Simulation summary

crystal & symmetry & case & theory & remark & result & lab value \\
\hline
YGG (Y3Ga5O12) & - & vacant O site (Va(O)) & DD-RSH-CAM & further charges may be stable & transition level ε(+/2+) measured from the VBM 4.00 eV; transition level ε(+/2+) measured down from the CBM 2.80 eV; transition level ε(0/+) measured from the VBM 4.20 eV; transition level ε(0/+) measured down from the CBM 2.60 eV & - \\
CuAl2-type Ta2Ni & I4/mcm & Ge substituting for Ni, 1 in 8 & SG4 & - & density of states N(E) averaged over approximately EF ± 0.4 eV 0.888 states/eV per atom & - \\
aluminum chromium oxide (Al3CrO6) & Pc, no. 7 & calculated at 600 K & r2SCAN+U & - & frequency at 50% cumulative lattice thermal conductivity for 100 nm grains 161 cm-1; frequency at 90% cumulative lattice thermal conductivity for 100 nm grains 374 cm-1 & - \\
intermetallic LaCuZn2 & Cmcm, no. 63 & - & r²SCAN & - & bulk modulus B 74 GPa & - \\
P42/mnm MoO2(101) on P-6m2 TaN(11-20) & - & - & r2SCAN+rVV10 & - & work of separation (WoS) 3.93 J m⁻²; smallest cross-interface atomic separation 2.08 Å & - \\
L12 Pd3Cu & - & - & r²SCAN & - & E_form -0.06 eV per atom & - \\
intermetallic Ta5V & Cmcm, no. 63 & - & r²SCAN & - & ⟨V_Bader⟩(Ta) 18.6 Å³; ⟨V_Bader⟩(V) 12.6 Å³ & - \\
Ca5InSn4 & P4/mmm & - & r²SCAN & - & occupation n_5p per Sn atom 3.5; band center ε_5p − EF of occupied Sn states -2.04 eV & - \\
KMg2FeAlSi3O12 & P1, no. 1 & start: r²SCAN & spin-polarised G₀W₀@r2SCAN (with PBEsol+U's spin-orbit coupling added) & - & spin–orbit-corrected G₀W₀(r²SCAN) bandgap 4.06 eV; conduction band edge spin splitting (r2SCAN+G0W0 with SOC) 0.17 eV; onset of unoccupied d states measured from the conduction band bottom (G0W0+SOC, r2SCAN starting point) 0.00 eV & - \\
strontium aluminum oxide (SrAl2O4) & C2, no. 5 & - & LDA & - & theoretical energy gap 4.09 eV & SrAl2O4 (P21): optical gap 6.5 eV (onset of fundamental absorption in VUV spectra) \\
C15H17N3O3 & P-1, no. 2 & - & r2SCAN+rVV10 & - & m* of holes at 15° from the a-axis 21 m_0; effective mass of holes at 20° to the ac-plane normal 44 m_0 & - \\
TiSi2C3 & P63mc, no. 186 & +1% strain applied along the [0001] axis & HSE06 & - & theoretical minimum direct band gap 2.276 eV & - \\
aluminum vanadium oxide (Al2V4O9) & C2/c, no. 15 & - & r2SCAN+U & has imaginary modes; without LO-TO splitting & maximum zone-center phonon frequency (no LO-TO splitting) 722 cm-1 & - \\
wurtz-stannite AgCd2GaS4 & - & Mn-on-Ga substitution (Mn(Ga)) & r2SCAN with HSE06 band edges & - & no. of unpaired electrons for defect charge +2 2; no. of unpaired electrons for defect charge +1 3; no. of unpaired electrons for defect charge 0 4; no. of unpaired electrons for defect charge -1 5 & - \\
DyFe2Si2 & I4/mmm & - & r²SCAN & - & ħω_p 3.97 eV; vF,rms 5.95 ×10⁵ m/s; resistivity–mean free path product (ρλ) 21.7 ×10⁻¹⁶ Ω m²; lowest free-carrier plasma energy 3.43 eV; highest plasma frequency ωp in any direction 4.86 eV; resistivity–mean free path product along the best axis 16.2 ×10⁻¹⁶ Ω m² & - \\
D1a WNi4 & - & +2.4% strain applied along the [110] axis & AM05 & - & density of states N(E) averaged over approximately EF ± 0.2 eV 0.894 states/eV per atom; strain energy 4.597 meV/atom; σ_uniaxial (tensile > 0) 5.693 GPa & - \\
intermetallic Sr3PtIn3 & C2/m, no. 12 & - & r²SCAN & - & 4d-projected local density of states at the Fermi level per eV per strontium atom 0.46; 5d-projected local density of states at the Fermi level per eV per platinum atom 0.22; 5s-projected local density of states at the Fermi level per eV per indium atom 0.040; 5p-projected local density of states at the Fermi level per eV per indium atom 0.68 & - \\
α-V2O5 & - & F-on-O substitution (F(O)), 4e site at (0.25, 0.1, 0.49), most favorable growth conditions for the defect & r2SCAN+rVV10 with HSE06 band edges & - & formation energy in the +1 charge state with the Fermi level at the valence band maximum -2.02 eV; formation energy in the 0 charge state with the Fermi level at the valence band maximum 0.39 eV & - \\
Cu2Ti3O8 & C2/m & at 300 K & r²SCAN & - & 3rd-order/2nd-order force ratio in percent for thermal displacements with classical statistics 16; percent 4-phonon contribution to τ⁻¹ of heat-carrying phonons 16; coherence contribution to lattice thermal conductivity in percent 26 & - \\
tetragonal CaTiO3 & I4/mcm, no. 140 & under +1.5% shear between [100] and [001] & r²SCAN & - & strain energy 0.969 meV/atom; shear stress 1.775 GPa & - \\
indium selenide (InSe) & C2/m, no. 12 & -1.5% strain applied along the [001] axis & r2SCAN+D3(BJ) & doubtful: it relaxed to a cell whose proportions differ from the given one's by over 8% & average volume per atom 26.6 Å3/atom & - \\
rubidium sodium protactinium sulfide (RbNa3Pa4S12) & Im-3, no. 204 & - & r2SCAN+rVV10 & - & average volume per atom 25.7 Å3/atom & - \\
sodium copper selenide (Na2CuSe2) & Cmc21, no. 36 & - & r²SCAN & - & 450 nm reflectance 6 %; 550 nm reflectance 10 %; 633 nm reflectance 15 %; 650 nm reflectance 16 % & - \\
Rb3SrPu2O9 & Cm & - & r2SCAN+U & - & average volume per atom 16.8 Å3/atom & - \\